{"compound": "YMgAg", "space_group": "P6̄2m", "method": "r2SCAN", "resistivity at room temperature with current parallel to a [μΩ cm]": 46, "electrical resistivity along the c axis at room temperature [μΩ cm]": 23}
{"compound": "hexagonal Ni₃Sn", "experiment": "resistivity = 6.5 μΩ cm (single crystal, 300 K, resistivity with current along c)", "method": "r2SCAN", "resistivity at room temperature with current parallel to a [μΩ cm]": 17, "electrical resistivity along the c axis at room temperature [μΩ cm]": 7.0}
{"compound": "GdCuAs₂", "space_group": "P4/nmm", "method": "PBEsol", "resistivity at room temperature with current parallel to a [μΩ cm]": 16, "electrical resistivity along the c axis at room temperature [μΩ cm]": 370}
{"compound": "OsB2", "space_group": "P63/mmc", "experiment": "OsB2 (orthorhombic, Pmmn): resistivity = 36 μΩ cm (ceramic, 300 K, four-probe ac resistivity)", "method": "r2SCAN", "resistivity at room temperature with current parallel to a [μΩ cm]": 70, "electrical resistivity along the c axis at room temperature [μΩ cm]": 29}
{"compound": "Zr₅CSb₃", "space_group": "P6₃/mcm", "method": "r2SCAN", "resistivity at room temperature with current parallel to a [μΩ cm]": 240, "electrical resistivity along the c axis at room temperature [μΩ cm]": 95}
{"compound": "CaNiCu", "space_group": "Imma", "method": "r2SCAN", "resistivity at room temperature with current parallel to a [μΩ cm]": 14, "b-axis resistivity at room temperature [μΩ cm]": 18, "electrical resistivity along the c axis at room temperature [μΩ cm]": 14}
{"compound": "Cu₄Si", "space_group": "I4/m", "method": "r2SCAN", "resistivity at room temperature with current parallel to a [μΩ cm]": 5.6, "electrical resistivity along the c axis at room temperature [μΩ cm]": 5.8}
{"compound": "Sc₄AgGa₃", "space_group": "P4/mmm", "method": "r2SCAN", "resistivity at room temperature with current parallel to a [μΩ cm]": 50, "electrical resistivity along the c axis at room temperature [μΩ cm]": 46}